Calculated properties

Task: estimate the r2SCAN+U result for MoVCr₂O₆ (space group R3, rhombohedral).
Answer: Cr RMS displacement per axis at 0 K 0.036 angstrom, V RMS displacement per axis at 0 K 0.037 angstrom, Mo RMS displacement per axis at 0 K 0.031 angstrom and O RMS displacement per axis at 0 K 0.051 angstrom

Q: What does r2SCAN with HSE06 band edges give for MoSi on top of a-HfO₂ (remark: a learned potential made the glass; doubtful)?
A: The p-type barrier height is 3.826 eV.

Q: What does r²SCAN give for La12NiAuIn4 (space group P-62m)?
A: The calculated density is 6.936 g cm⁻³, the avg. NN distance rNN is 3.176 angstrom, the lattice parameter along the a axis is 9.034 angstrom, the lattice constant c is 8.068 angstrom and the average distance from the Ni site to its 6 nearest neighbors is 2.846 angstrom.

Task: estimate the r²SCAN result for Hf2BN (space group Cmcm).
Answer: bulk modulus 231 GPa

Task: estimate the r2SCAN with the coupling to phonons result for TiZrSc₂YN₅ (space group R3m, rhombohedral) (spin-orbit: if heavy).
Answer: r2SCAN electronic specific heat coefficient γ, including any spin-orbit correction 8.80 mJ/(mol K²)

Task: estimate the r2SCAN+U result for CuMnP₂O₈ (space group P1, triclinic).
Answer: cell volume per atom 11.4 Å3/atom

Task: estimate the r2SCAN+D4 result for pyrite-type SiO2 (space group Pa-3).
Answer: cell volume per atom 7.3 Å3/atom
Experimentally, SiO2 (P3221) has a volume of 12.56 Å³/atom (298 K, diffraction).

Task: estimate the r2SCAN+U result for Ga₂Fe₄Ba₆Si₃O₂₁ (space group P2, monoclinic).
Answer: maximum atomic magnetic moment μ_max 3.69 μB, saturation magnetization 0.00 T and magnetic energy difference ΔE = E_other − EFM (lowest-energy other order) -113 meV per magnetic atom

Task: estimate the r²SCAN result for Zr₄CP₂N (space group P-3m1, trigonal).
Answer: magnitude of the N quadrupole coupling constant 0.039 MHz and N NQR frequency ν_NQR (highest line) 0.029 MHz

Q: What does r²SCAN give for a random mixed crystal of Ru₀.₅Co₀.₅Si (space group P2₁3, cubic)?
A: The calculated density is 7.56 g cm⁻³.

Q: What does GGA-PBEsol give for Ni₂MoSi₃ (space group R3m, rhombohedral) (remark: without LO-TO splitting)?
A: The highest-frequency Γ mode without LO–TO splitting is 388 cm-1.

Task: estimate the r2SCAN+rVV10 result for amorphous Zn–Sn–In–Ga–O (26.6 at.% Zn, 8.3 at.% Sn, 4.8 at.% In, 3.9 at.% Ga and 56.3 at.% O) (remark: a learned potential made the glass).
Answer: mass density (ρ) 5.979 g cm⁻³, tensile modulus 106.982 GPa, mean number of nearest neighbours around a cation 4.744, average distance between bonded atoms 2.023 angstrom and ΔE_form -1.674 eV/atom

Task: estimate the r²SCAN result for FePd4Au3 (space group P4/mmm).
Answer: bulk modulus 169 GPa

Q: What does HSE give for CoNaBr₃ (space group Ama2, orthorhombic)?
A: The maximum absolute local magnetic moment on Co (atomic-sphere integration) is 2.61 μB.

Task: estimate the r2SCAN+rVV10 with HSE06 band edges result for 1L-MgI₂/1L-BiITe (remark: this method failed a lab check: barrier for holes).
Answer: ΔEv (BiITe relative to MgI₂) 1.01 eV

Q: What does HSE give for the neutral O vacancy (site 3 of 3) in SnCaAs₂O₈ (space group C2/m, monoclinic) (periodic cell with 48 atoms)?
A: The average outward breathing displacement of the defect's nearest neighbours is -0.419 angstrom and the displacement d_max of the most displaced host atom is 0.756 angstrom.

Task: estimate the r²SCAN result for tetragonal hafnium oxide (remark: doubtful: two programs disagree under PBEsol).
Answer: mean phonon thermal conductivity κph at a temperature of 300 K 4.289 W/(m K), lattice thermal conductivity perpendicular to the c axis at 300 K 4.556 W/(m K) and isotopically pure lattice thermal conductivity κ_pure at 300 K, averaged over x, y and z 4.292 W/(m K)
Experimentally, HfO2 (monoclinic, P21/c) has a thermal conductivity of 1.14 W/(m K). Experimentally, HfO2 (phase not stated) has a thermal conductivity of 1.67 W/(m K) (311 K).

Task: estimate the HSE result for the (01-1) surface of triclinic magnesium pyroborate (outermost layer O, subsurface Mg, from the bulk band edges).
Answer: E_vac − E_CBM 0.73 eV

Task: estimate the r²SCAN result for InTi₄C₂As (space group P-6m2, hexagonal).
Answer: shear modulus 94.5 GPa, tensile modulus 235 GPa, ν 0.24, calculated density 5.94 g cm⁻³, bulk modulus 151 GPa and AU 0.09

Task: estimate the r²SCAN result for Rb2Pb3O6 (space group C2/m).
Answer: Vzz(Rb) -8.92 ×10²¹ V/m², EFG asymmetry parameter η at the Rb site 0.25, magnitude of the Rb quadrupole coupling constant 28.8 MHz and Rb NQR frequency ν_NQR (highest line) 14.6 MHz

Task: estimate the r2SCAN+rVV10 shifted to the HSE06 gap result for Mo3S7Cl4 (space group P21/c).
Answer: refractive index in the long-wavelength limit 2.48, ε_inf 6.16, index of refraction n for 589 nm light 2.66, long-wavelength Δn 0.209, double refraction for 589 nm light 0.304 and energy at which direct absorption first reaches 1 per micrometre 2.96 eV

Task: estimate the GGA-PBEsol result for SnHf₄PN₂ (space group P-6m2, hexagonal).
Answer: average DOS within approximately ±0.2 eV of the Fermi level 0.284 states/eV per atom, VRH shear modulus G 99.92 GPa, modulus of elasticity (Hill average) 253.0 GPa, elastic constant C11 283.5 GPa, elastic constant C12 115.9 GPa and elastic constant C13 128.0 GPa

Q: What does r2SCAN with spin–orbit coupling give for ordered Hg₀.₂₅Cd₀.₇₅Te (space group P-4m2, tetragonal) (remark: The undoped crystal's own electrons and holes change the coefficient by 10 μV/K or more up to 10¹⁸ per cm³ at 600 K and up to 10¹⁹ at 900 K, and the second set's often at heavier doping and lower temperature too. Those values, of which some even have their sign reversed, hang on the gap, and on giving electrons and holes the same relaxation time. r2SCAN usually makes a gap too narrow. HSE06 gives these bands a gap of 0.84 eV)?
A: The thermoelectric power of the undoped crystal at 300 K is -634 uV/K, the thermoelectric power of the undoped crystal at 600 K is -311 uV/K and the thermoelectric power of the undoped crystal at 900 K is -207 uV/K.

Task: estimate the r²SCAN result for In₅RhLa (space group P4/mmm, tetragonal).
Answer: maximum phonon frequency 182 cm-1, arithmetic mean of the phonon frequencies 110 cm-1, θD (from mean phonon frequency) 210 K, largest gap in the vibrational density of states (VDOS) 0 cm-1, zero-point energy correction 20.4 meV per atom and isochoric specific heat capacity (298 K) 0.208 J g⁻¹ K⁻¹
Experimentally, In5RhLa (P4/mmm) has a Debye temperature of 245 K (calorimetric, specific heat).

Q: What does r2SCAN+rVV10 give for C₁₂H₈CdI₂N₄O (space group P2₁, monoclinic)?
A: The C11 is 15.1 GPa, the C12 is 9.5 GPa, the C13 is 5.9 GPa, the C22 is 16.8 GPa, the C23 is 13.2 GPa and the C33 is 39.4 GPa.

Task: estimate the r²SCAN result for a pair made of a P substitutional on Te and the Te vacancy in ZnTe (zinc telluride) (space group F-43m, cubic) (remark: the host may rearrange around P_Te–v_Te(-1); P_Te–v_Te can rearrange into a lower defect).
Answer: metastable (−/0) defect level above the top of the valence band 0.52 eV

Q: What does PET-OMAD-S (machine-learned potential) give for ordered CdSnS₀.₅Te₁.₅ (space group P4/mmm, tetragonal)?
A: The heat of formation is -0.30 eV/atom.

Task: estimate the r2SCAN with spin–orbit coupling result for Fe₃HfB₂ (space group P6/mmm, hexagonal).
Answer: orbital contribution to the Fe magnetic moment with spins oriented along the c axis 0.050 μB, orbital contribution to the B magnetic moment with spins oriented along the c axis 0.001 μB and μ_orb of Fe (spins ∥ a) 0.052 μB

Q: What does r2SCAN shifted to the HSE06 gap with spin–orbit coupling give for PbNaClF₂ (space group Cmcm, orthorhombic)?
A: The energy at which direct absorption first reaches 1 per micrometre is 5.20 eV, the computed offset of the absorption onset above the band gap is 0.36 eV, the energy at which direct absorption first reaches 10 per micrometre is 5.25 eV, the α_dir(589 nm) is 0.00 per μm and the photovoltaic efficiency limit of a 0.5 μm film from direct optical transitions is 0.0 %.

Task: estimate the r²SCAN result for Am₂Be₂GeO₇ (space group P-42₁m, tetragonal).
Answer: energy of cohesion 5.83 eV/atom, calculated density 8.17 g cm⁻³ and energy of formation including the spin-orbit interaction -2.859 eV/atom

Q: What does r²SCAN give for L12 Fe₃Ge?
A: The bulk modulus is 170 GPa.

Q: What does r²SCAN give for GaIr₅Mg₂B₂ (space group P4/mbm, tetragonal)?
A: The calculated density is 14.15 g cm⁻³, the E_hull (compound itself excluded from the hull) is -88 meV per atom, the energy of cohesion is 6.01 eV/atom and the DOS at the Fermi level is 0.22 per eV per atom.